Computed values

Experiment gives Mo6RbSe7 (R-3) a volume of 23.13 Å³/atom (diffraction). At the r²SCAN level, Mo6RbSe7 (R-3) shows a V/N of 24 Å³ per atom.
According to r²SCAN, the random-alloy phase of BeSe0.108S0.892 (F-43m) has a V/N of 15 Å³ per atom.
At the r²SCAN level, Y2RhAg (P4/mmm) shows a V/N of 22 Å³ per atom.
According to r²SCAN, NbZr2N3 (P-3m1) has a V/N of 12 Å³ per atom.
According to r²SCAN, YRuGe (Pnma) has a V/N of 19 Å³ per atom.
According to r²SCAN, Sc2HfInC (P4/mmm) has a V/N of 18 Å³ per atom.
According to r²SCAN, HfAg2SiO5 (P21/c) has a V/N of 13 Å³ per atom.
According to r²SCAN, CuIr2Mg8 (C2/m) has a V/N of 18 Å³ per atom.
According to r²SCAN, InZr4C2Se (P-6m2) has a V/N of 17 Å³ per atom.
At the r²SCAN level, Y4Sb3O (C2/m) shows a V/N of 26 Å³ per atom.
At the PET-OMAD-S (machine-learned potential) level, Mg3ZnO4 (P-43m) shows a V/N of 12 Å³ per atom.
At the r2SCAN+rVV10 level, C12H14N4O6 (P-1) shows a V/N of 9 Å³ per atom.
At the r²SCAN level, Cd2Cu2O5 (R-3m) shows a V/N of 12 Å³ per atom.
At the r²SCAN level, CoBaSi2 (Pmmn) shows a V/N of 20 Å³ per atom.
At the HSE06 level, CaN6 (Fddd) (-3.6% biaxial strain in the (100) plane) shows a V/N of 13 Å³ per atom.
According to SevenNet-l3i5 (machine-learned potential), TiIn2FCl4 (P4/mmm) has a V/N of 28 Å³ per atom.
According to r²SCAN, Mn3Fe3Ge2 (P-6m2) has a V/N of 13 Å³ per atom.
According to LDA, Sn2LiCa4 (R-3m) has a V/N of 28 Å³ per atom.
In experiments on Ir2Pu (Fd-3m), the volume is 17.66 Å³/atom (diffraction). At the r²SCAN level, Ir2Pu (Fd-3m) shows a V/N of 18 Å³ per atom.
At the WC level, Mg2Cd3Te5 (R3m) shows a V/N of 34 Å³ per atom.
According to r²SCAN, PbSiO4 (I-4) has a V/N of 18 Å³ per atom.
According to r2SCAN+rVV10, CaIn2SnCl6 (R3) has a V/N of 29 Å³ per atom.
At the r²SCAN level, Pb4Rb3CsI12 (Pm) shows a V/N of 45 Å³ per atom.
In the lab, NbN (P63/mmc) shows a volume of 10.55 Å³/atom (diffraction). According to r²SCAN, delta′-niobium(III) nitride has a V/N of 11 Å³ per atom.
At the r²SCAN level, Ti2AlRh (P4/mmm) shows a V/N of 15 Å³ per atom.
At the r²SCAN level, NdPr2Ce3N6 (C2/m) shows a V/N of 17 Å³ per atom.
At the r2SCAN+U level, NbNiSbO6 (P42nm) shows a V/N of 11 Å³ per atom.
According to LDA, AgCd2Y3 (P4/mmm) has a V/N of 23 Å³ per atom.
At the r²SCAN level, MgZn3O4 (P-4m2) shows a V/N of 12 Å³ per atom.
According to r²SCAN, Ag5Sr6 (Immm) has a V/N of 32 Å³ per atom.
At the r2SCAN+rVV10 level, Sr5Te4Se (I4/mmm) shows a V/N of 36 Å³ per atom.
According to r²SCAN, Al4GeC2 (R-3m) has a V/N of 14 Å³ per atom.